Benchmark for rhombohedral NiS

Entropy at 300 K: calculated: PET-OMAD-S (machine-learned potential) 50.7 J/(K mol NiS); DFT-PBEsol 50.08 J/(K mol NiS) | measured: 53 J/(mol K) (standard entropy, trigonal, 298 K)
Formation energy: calculated: DFT (r2SCAN) -0.454 eV/atom; PET-OMATPES (a learned potential that was trained on r2SCAN), at its own relaxed structure and not DFT's -0.433 eV/atom; MS2 -0.407 eV/atom; r2SCAN+rVV10 -0.476 eV/atom; DFT (LDA) -0.576 eV/atom; PBE0 -0.58 eV/atom; HSEsol -0.602 eV/atom; vdW-DF-cx -0.456 eV/atom; r2SCAN-L -0.425 eV/atom; DFT-PBEsol -0.473 eV/atom; hybrid DFT (HSE06) -0.58 eV/atom; r2SCAN0 -0.722 eV/atom; DFT-PBE -0.369 eV/atom; MACE-MPA-0 (a learned potential that was trained on PBE), at its own relaxed structure and not DFT's -0.348 eV/atom | measured: -82 kJ/mol, or -0.425 eV/atom (formation enthalpy, millerite, 298.15 K); -84.9 kJ/mol, or -0.44 eV/atom (formation enthalpy, millerite, 298.15 K)
Volume: calculated: vdW-DF-cx 13.38 Å³/atom; PET-OMATPES (a learned potential that was trained on r2SCAN), at its own relaxed structure and not DFT's 13.63 Å³/atom; RPBE 14.29 Å³/atom; DFT-PBEsol 13.19 Å³/atom; PBE+U 17.86 Å³/atom; DFT-PBE 13.86 Å³/atom; hybrid DFT (HSE06) 14.83 Å³/atom; MACE-MPA-0 (machine-learned potential) 13.94 Å³/atom; MACE-MPA-0 (a learned potential that was trained on PBE), at its own relaxed structure and not DFT's 13.94 Å³/atom; revTPSS 13.41 Å³/atom; PET-OMAD-S (machine-learned potential) 13.19 Å³/atom; DFT (r2SCAN) 13.87 Å³/atom; DFT (LDA) 12.77 Å³/atom; PBE0 14.81 Å³/atom | measured: 13.96 Å³/atom (diffraction); 14.02 Å³/atom (diffraction)